DFT results

| formula | symmetry | system | theory | result | measured |
|---|---|---|---|---|---|
| Mo2NbTa | Cmm2 | - | DFT (PBEsol) | density of electronic states g(E) within roughly 0.2 eV on either side of the Fermi level 0.655 states/eV per atom; Fermi velocity averaged over the Fermi surface 6.151 10⁵ m/s; Hill shear modulus 84.89 GPa; isotropic Young's modulus in the Voigt–Reuss–Hill (VRH) scheme 227.2 GPa; free-carrier plasma energy averaged over all directions 7.354 eV; ρ_0λ averaged over transport directions 7.211 10⁻¹⁶ Ω m² | - |
| GeS2 (germanium disulfide) | P4_2/nmc | 2D slab, 4 layers | PBE+D3(BJ) | electron effective mass 0.23 m₀ | - |
| Ag4HgPt4 | I4/mmm | - | linear response in PBEsol | λ 0.13 | - |
| As3RbZn4 | P-6m2 | - | r2SCAN+rVV10 | formation enthalpy -0.4 eV atom⁻¹ | - |
| cubic sodium thiophosphate | - | - | r2SCAN meta-GGA | ρ 2.23 g cm⁻³; decomposition energy ΔE_d (compound minus competing phases) 6 meV atom⁻¹; energy of cohesion 3.35 eV atom⁻¹ | density = 2.2 g/cm³ (cubic, approximate value) |
| F3InSn | R-3 | - | HSE06 hybrid DFT | calculated minimum vertical gap between the valence and conduction bands 3.51 eV | - |
| hexagonal close-packed zinc | - | +3.6% uniaxial strain along [11-20] | rev-vdW-DF2 | cell volume per atom 15 Å^3/atom | unstrained Zn (P63/mmc): volume = 15.21 Å³/atom (diffraction) |
| Na2PtTe2 | Immm | - | HSE06 hybrid DFT | calculated minimum vertical gap between the valence and conduction bands 1.54 eV | - |
| Pb2ZnWO6 (lead zinc tungstate) | R3m | - | r2SCAN meta-GGA | ρ 9.61 g cm⁻³; decomposition energy ΔE_d (compound minus competing phases) 47 meV atom⁻¹; energy of cohesion 4.99 eV atom⁻¹ | - |
| MoSTe | - | 2D slab | DFT (PBEsol) | min. optical phonon freq. at Γ (imag. as negative) 162.0 cm-1 | - |
| Br4KOTa | C2 | - | the Bethe-Salpeter equation (on r2SCAN's bands) | total oscillator strength f_tot of the first bright exciton 0.47 per nm³; ΔE_ST 399.6 meV; oscillator strength of the first bright exciton along its strongest polarization direction 1.4 per nm³; E_b^BSE (lowest singlet exciton) 1.004 eV; energy of the first bright exciton relative to the lowest singlet exciton 70 meV | - |
| wurtzite silicon carbide | - | started as wurtzite | GFN1-xTB (tight binding) | cell volume per atom 11 Å^3/atom | volume = 10.34 Å³/atom (diffraction) |
| Pt/Pd/Pt(111) at +1.2% strain | - | - | RPBE | centre of gravity of the d band -1.98 eV; lowest ΔE for place exchange with the second layer -0.01 eV | - |
| AsCoKO4 | P6_3 | - | r2SCAN+U | net spin moment 0.0 μB/atom | AsCoKO4 (R-3): saturation moment per atom = 0.3143 μB (powder, in a saturating field, 2 K, SQUID magnetisation) |
| C2HfSi | P3m1 | -1.6% biaxial strain in the (0001) plane | PBEsol on HSE06 bands+SOC | electron mobility averaged over all directions at 300 K 516.3 cm²/(V s); electron mobility (strain-plane average, 300 K) 713.0 cm²/(V s); cross-plane electron mobility (normal to the strained plane, 300 K) 123.0 cm²/(V s); μ_p at 300 K (isotropic average) 140.5 cm²/(V s); 300 K average hole mobility in the plane of the applied strain 172.3 cm²/(V s); out-of-plane hole mobility at 300 K (normal to the strain plane) 77.00 cm²/(V s) | - |
| wurtzite aluminum nitride | P6_3mc | +1% uniaxial strain along [11-20] | DFT (PBEsol) | cell volume per atom 11 Å^3/atom | unstrained AlN (P63mc): volume = 10.43 Å³/atom (diffraction) |
| NbO4Sb | Cc | - | HSE06 hybrid DFT | calculated minimum vertical gap between the valence and conduction bands 3.74 eV | NbO4Sb (Pna21): band gap = 3.1 eV (powder, diffuse reflectance) |
| CNZr2 | R-3m | - | DFT (PBE) | ρ 6.86 g cm⁻³; decomposition energy ΔE_d (compound minus competing phases) -20 meV atom⁻¹; energy of cohesion 7.73 eV atom⁻¹; Fermi-level density of states 0.26 per eV per atom | - |
| BrCl4K | I4/mcm | - | HSE06 hybrid DFT | calculated minimum vertical gap between the valence and conduction bands 3.23 eV | - |
| 2H-SSeW | - | 2D slab, 4 layers | PBE+D3(BJ) | cleavage energy 0.7 J/m2 | - |
| As2LiMgY | P3m1 | - | HSE06 hybrid DFT | net spin moment 0.0 μB/atom | - |
| B2H6 (diborane) | C2/m | - | HSE06 hybrid DFT | calculated band-gap energy 6.3 eV | - |
| Ca3Pd2PrZn2 | P4/mmm | - | r2SCAN meta-GGA | ρ 5.42 g cm⁻³; decomposition energy ΔE_d (compound minus competing phases) 72 meV atom⁻¹; Fermi-level density of states 0.55 per eV per atom | - |
| cuprite cuprous oxide | - | -1.5% biaxial strain in the (001) plane, other dimensions held | SCAN | electron effective mass 0.94 m₀ | unstrained Cu2O (cuprite, Pn-3m): electron mass = 0.99 m_e (polaron mass, uncorrected) |
| AsSbTa | C2/m | - | r2SCAN meta-GGA | ρ 10.13 g cm⁻³; decomposition energy ΔE_d (compound minus competing phases) 138 meV atom⁻¹; energy of cohesion 4.74 eV atom⁻¹; Fermi-level density of states 0.05 per eV per atom | - |
| KLaO2 | R-3m | - | r2SCAN meta-GGA | calculated minimum vertical band gap 4.241 eV | - |
| ZnTe (zinc telluride) | F-43m | - | RPBE | cell volume per atom 31 Å^3/atom | volume = 28.22 Å³/atom (diffraction) |
| TaC | P-62m | - | r2SCAN meta-GGA | cell volume per atom 12 Å^3/atom | TaC (Fm-3m): volume = 11.04 Å³/atom (diffraction) |
| IrPSe | P2_13 | - | r2SCAN meta-GGA | exothermicity of the O2 uptake reaction 4.65 eV per molecule; relative mass taken up as O2 in the first step 13.2 % | - |
| bcc tungsten | - | - | DFT (PBEsol) | bulk resistivity at room temperature 5 uOhm cm | resistivity = 5.49 μΩ cm (bulk) |
| Ni4CuAl3 | Im-3m | - | DFT (PBE) | bulk elastic modulus 163 GPa | - |
| LiCrMoO4 | C2/c | - | r2SCAN+U | calculated band-gap energy 1.5 eV | - |